CdO2 [Pa-3], on the lattice of ZnO2
functional: DFT (PBEsol)
lowest optical phonon at the zone centre (negative if imaginary): -79.97 cm⁻¹

picromerite (K2Mg(SO4)2·6H2O)
functional: HSE06 hybrid DFT
calculated band gap: 7.1 eV

WN(10-10) [P-6m2]/HfB2(10-11) [P6/mmm]
functional: r²SCAN+rVV10
work of separation: 2.71 J/m²
shortest distance across: 1.59 Å
contact potential: 0.825 eV

Rb3BiCl6 [P21/c]
functional: r²SCAN+rVV10
nearest neighbours (Bi–Cl): 2.71 Å
nearest neighbours (Rb–Cl): 3.16 Å

NiSi2P3 [Imm2]
functional: r2SCAN meta-GGA
nearest neighbours (Ni–P): 2.17 Å
nearest neighbours (Si–P): 2.25 Å

TlAlGeS3 [P21/m]
functional: r²SCAN shifted to the HSE06 gap
calculated onset above band gap: 0.35 eV
onset of direct absorption at 10 per μm: 2.30 eV
direct absorption at 589 nm: 5.2 per μm
efficiency of an ideal solar cell 0.5 μm thick by direct absorption: 21.1 %

Cu2CdGeSeTe3 [Cm], (010) facet, 8.5 Å film
functional: HSE06 hybrid DFT
calculated band gap: 1.6 eV

CaAuP [P63/mmc]
functional: MACE-MPA-0 (machine-learned potential)
lowest optical phonon at the zone centre (negative if imaginary): 57.70 cm⁻¹

InV4Se8 [R-3m]
functional: HSE06 hybrid DFT
calculated least direct gap: 0.31 eV

L12 Pd3Pb
functional: RPBE
volume: 18 Å³/atom
observed: volume = 16.16 Å³/atom (diffraction)

ScAl7 [Fm-3m]
functional: r2SCAN meta-GGA
field gradient Vzz (Sc): 0.00 ×10²¹ V/m²

Zr2Cr2CN3 [Imm2], spins ferromagnetic
functional: vdW-DF-C09
density of states within about 0.4 eV of the Fermi level: 0.532 states/eV per atom
spin polarisation near the Fermi level: -0.79 %
largest spin moment on one atom: 0.430 μB

Al7P4Sb3 [R3m]
functional: SevenNet-0 (machine-learned potential)
lowest optical phonon at the zone centre (negative if imaginary): 26.25 cm⁻¹

TaFe9Al2 [P4/mmm]
functional: r2SCAN meta-GGA
sizes of spin moments (with spin-orbit coupling, Ta): 0.61 μB
sizes of spin moments (with spin-orbit coupling, Al): 0.16 μB
net spin moment (with spin-orbit coupling): 19.52 μB per formula unit

Co4AlIn2Ge [Pmmm], +3% biaxial strain in the (001) plane
functional: r2SCAN meta-GGA
remark: without LO-TO splitting
highest zone-center phonon: 278 cm-1

TiNiSb [F-43m]
functional: r2SCAN meta-GGA
magnetic moment: 0.0 μB/atom

Rb2SnSb2Se6 [P-3]
functional: HSE06 hybrid DFT
calculated least direct gap: 1.67 eV
calculated band gap with spin-orbit coupling: 1.31 eV
calculated least direct gap with spin-orbit coupling: 1.65 eV

Pt(111) [Fm-3m]/ZrTe2(0001) [P-3m1], fit 2
functional: r²SCAN+rVV10
work of separation: 1.27 J/m²
shortest distance across: 2.59 Å
contact potential: 0.875 eV

Bi2NiO5 [P212121]
functional: r²SCAN+U+rVV10
magnetic moment: 0.0 μB/atom

Y4Rh2Ag [R-3m]
functional: r2SCAN meta-GGA
width of hyperbolic range: 0.00 eV
mean interband ε2 from 800 to 2500 nm: 25

KO [Cmce], -0.75% uniaxial strain along [100]
functional: DFT-LDA
energy relative to the unstrained cell: 0.184 meV/atom
uniaxial stress, positive in tension: -0.449 GPa

Ti3MoIn2 [Cmmm]
functional: r2SCAN meta-GGA
absorption of a small sphere in water (400 to 700 nm): 10 μm²/μm³
absorption of a small sphere in water (700 to 1350 nm): 3.6 μm²/μm³

AgAlTe2 [I-42d], temperature: 300
functional: DFT (PBEsol)
lattice thermal conductivity in its best direction at 300 K by the Boltzmann equation in PBEsol: 2.18 W/(m K)
mean lattice thermal conductivity with one isotope of each element at 300 K by the Boltzmann equation in PBEsol: 2.14 W/(m K)
share of the heat-carrying phonons' scattering that is by four-phonon collisions at 300 K by the Boltzmann equation in PBEsol: 25.6 %
free path beyond which half of the heat is carried at 300 K by the Boltzmann equation in PBEsol: 76.7 nm
lattice thermal conductivity along a at 300 K by the Boltzmann equation in PBEsol: 2.18 W/(m K)
lattice thermal conductivity along b at 300 K by the Boltzmann equation in PBEsol: 2.18 W/(m K)

Na4ScSbO6 [C2], at 600 K
functional: r2SCAN meta-GGA
lattice thermal conductivity (a): 2.9 W/(m K)
lattice thermal conductivity (b): 2.7 W/(m K)
lattice thermal conductivity (c): 2.1 W/(m K)